Computed values

Be2SSe (I-42d, no. 122) | DFT (r2SCAN) | maximum e_33 over all directions: 0.29 C/m2 | maximum longitudinal piezoelectric strain coefficient: 1.9 pC/N | largest piezoelectric shear constant d: 3.2 pC/N | hydrostatic charge coefficient d_h (absolute value): 0.0 pC/N | maximum longitudinal piezoelectric voltage coefficient: 28.4 mV m/N | largest squared electromechanical coupling coefficient for thickness vibration: 0.7 %
CoMnRuV (F-43m, no. 216), (110) face, 4.1 Å thick layer | PET-OMat-S (machine-learned potential) | surface energy σ: 2.17 J/m2
Au3Cr (Pm-3m, no. 221) | PBEsol+DMFT (remark: not the ground state) | maximum dynamically screened moment of a d shell in the paramagnetic state: 4.536 μ_B | largest unscreened (instantaneous) d-shell local moment: 4.590 μ_B
MnSb2Sr (P4/nmm, no. 129) | r2SCAN+rVV10 | unscreened free-electron (Drude) plasma energy: 4.05 eV | minimum principal-axis bare plasma energy ħω_p,min: 0.21 eV | lowest plasmon energy ħω_pl: 13.73 eV | percentage of solar radiation absorbed by an opaque slab: 53 % | T_vis of a 10 nm film: 48 % | width of the hyperbolic region: 1.06 eV
RhScSi2 (Pnma, no. 62), mobile electrons | HSE06+SOC | S at carrier concentration 1e+18 cm⁻³ and T = 600 K: 3 μV/K | S at carrier concentration 1e+19 cm⁻³ and T = 600 K: 3 μV/K | S at carrier concentration 1e+20 cm⁻³ and T = 600 K: 3 μV/K | S at carrier concentration 1e+21 cm⁻³ and T = 600 K: 4 μV/K
aluminate sodalite Al6Cd4O12Te | DFT (r2SCAN) | ratio of bulk to shear moduli (K/G): 3.17 | longitudinal sound velocity: 5.96 km s⁻¹ | shear wave velocity: 2.81 km s⁻¹ | mean sound velocity v_m: 3.16 km s⁻¹ | Debye temperature θ_D: 376 K | minimum lattice contribution to the thermal conductivity: 1.0 W/m·K
Bi5Cu2K3S10 (Pnnm, no. 58) | r2SCAN+rVV10 shifted to the HSE06 gap | computed absorption onset energy minus bandgap: 0.21 eV | photon energy at which the direct absorption coefficient reaches 10 μm⁻¹: 2.92 eV | direct contribution to the absorption coefficient at 589 nm: 0.65 per μm | η_max of an ideal 0.5 μm thick solar cell (direct transitions only): 21.0 %
Au6PdTi (C2/m, no. 12), +2% uniaxial deformation along [100], cell otherwise fixed | DFT (PBEsol) | density of electronic states g(E) within roughly 0.2 eV on either side of the Fermi level: 0.614 states/eV per atom | energy difference ΔE with respect to the unstrained lattice: 4.462 meV per atom | uniaxial stress (tension positive): 4.276 GPa
Au3Se4V (P-43m, no. 215) | hybrid DFT (HSE06) | wavenumber of the lowest-lying optical phonon at the Brillouin zone centre (negative if imaginary): 29.39 cm⁻¹
Pm-3m PrHg(110)/Fm-3m BaF2(111) junction | r2SCAN+rVV10 | smallest cross-interface atomic separation: 2.39 Å | interface dipole potential step ΔV: 0.973 eV
tetragonal BeGeN2 (I-42d), dysprosium substitutional on germanium | r2SCAN with HSE06 band edges (remark: further charges may be stable) | N_unpaired (excluding 4f, q = 0): 1 | N_unpaired (excluding 4f, q = -1): 0.00
BaGaO7ScZn3 (P63mc, no. 186), (11-20) face, outermost layer a half-occupied layer of Zn2O4, subsurface BaZnScGaO3 | DFT (r2SCAN) | surface energy σ: 1.22 J/m2
Cu7Fe (Fm-3m, no. 225) | MVS (remark: not the ground state) | density of electronic states g(E) within roughly 0.2 eV on either side of the Fermi level: 0.839 states/eV per atom | spin polarisation of the electronic states near the Fermi level: -65.34 % | maximum site-projected spin moment: 3.148 μ_B
BaCNi (P-3m1, no. 164) | DFT (r2SCAN) | ρ: 5.58 g cm⁻³ | E_hull (compound itself excluded from the hull): 32 meV per atom | cohesive energy (E_coh): 4.86 eV/atom | Fermi-level density of states: 0.56 per eV per atom
C3OTi4 (Cmmm, no. 65), (110) face, outermost layer a half-occupied layer of CO, subsurface 2 Ti | DFT (r2SCAN) | C surface-atom displacement along the outward normal, referenced to the slab center: -0.21 Å | O surface-atom displacement along the outward normal, referenced to the slab center: -0.26 Å
Rh5Zn (C2/m, no. 12) | DFT (r2SCAN) | lightness (L*): 89 | colour parameter a*: 1 | b*: 5 | colour coordinate C* (CIELAB): 5
Ni3Sn (P63/mmc), +1.6% biaxial strain in the (0001) plane | vdW-DF3-opt1 | V/N: 12.8 Å³/atom; vs lab value: unstrained Ni3Sn (P63/mmc): volume = 12.89 Å³/atom (diffraction)
Cl8NbSn2 (C2/m, no. 12) | r2SCAN+rVV10 | NN Nb–Cl separation: 2.35 Å | NN Sn–Cl separation: 2.64 Å
AgSr8 (I4/mmm, no. 139), (001) face, 6.6 Å thick layer | PET-OMat-S (machine-learned potential) | surface energy σ: 0.30 J/m2
Ag6F12V (R-3, no. 148), (0001) face | DFT (r2SCAN) | surface energy σ: 0.20 J/m2
CoFe2Ga2IrTi2 (P-4m2, no. 115) | DFT (r2SCAN) (remark: metallic, and in good metals electrons carry most of the heat) | ratio of bulk to shear moduli (K/G): 1.54 | longitudinal sound velocity: 6.12 km s⁻¹ | shear wave velocity: 3.61 km s⁻¹ | mean sound velocity v_m: 4.00 km s⁻¹ | Debye temperature θ_D: 512 K | minimum lattice contribution to the thermal conductivity: 1.4 W/m·K
L12 TaCo3 (Pm-3m), (311) surface, 6.5 Å film | DFT (PBEsol) | mean nearest-neighbour distance: 2.399 Å | distance between the top and bottom atomic planes of the slab: 5.197 Å | shortest interatomic contact: 2.330 Å
BO4V (P3121, no. 152) | DFT (r2SCAN) | bulk modulus K: 36 GPa
Na4BaP2 (R-3m) | B3PW91 | computed minimum direct energy gap: 1.897 eV
monoclinic zirconium oxide, N_O–C_O complex | DFT (r2SCAN) (remark: C_O–N_O(+7) may not be converged; C_O(+6) may not be converged; a level of C_O–N_O may be missing) | complex binding energy ((C_O–N_O)^••••••• from C_O^•••••• + N_O^•, energy cost of separating the pair): 0.39 eV
Cu2ZrSeS2 (C2/m) | DFT (r2SCAN) | magnetization M: 0.00 μB per atom
AuCl6HRb2 (I4/mmm, no. 139) | r2SCAN+rVV10 | convex hull distance ΔE_hull: 6 meV per atom | cohesive energy (E_coh): 2.87 eV/atom | ρ: 3.74 g cm⁻³ | E_form (SOC): -1.311 eV/atom
NaTlMoCl6 (P-31c) | r2SCAN+U+rVV10 | NN Mo–Cl separation: 2.40 Å | NN Na–Cl separation: 2.77 Å | NN Tl–Cl separation: 3.12 Å
As4HfMgSc2 (P2/m, no. 10) | DFT (r2SCAN) | V_zz at the Mg nucleus: 0.41 ×10²¹ V/m² | Mg quadrupolar asymmetry parameter η_Q: 0.14 | abs(C_Q) for Mg: 1.96 MHz | maximum magnesium nuclear quadrupole resonance (NQR) frequency: 0.585 MHz | V_zz at the Hf nucleus: -4.44 ×10²¹ V/m² | Hf quadrupolar asymmetry parameter η_Q: 0.51
F8PbSrZn2 (I-4, no. 82) | DFT (r2SCAN) | NN Zn–F separation: 1.92 Å | NN Sr–F separation: 2.48 Å | NN Pb–F separation: 2.52 Å
famatinite-type AsCu3Se4, 300 K | DFT (r2SCAN) | median phonon mean free path for heat conduction: 70 nm | median phonon group velocity (heat-carrying modes): 2.2 km s⁻¹ | median phonon lifetime (heat-carrying modes): 28 ps
CuScSrTe3 (Cmcm, no. 63), temperature: 600, bands: hse06, doping: 19 | r2SCAN's bands fitted to HSE06's (with spin-orbit coupling) | E_g used (HSE06+SOC, < 0 for band overlap): 0.65 eV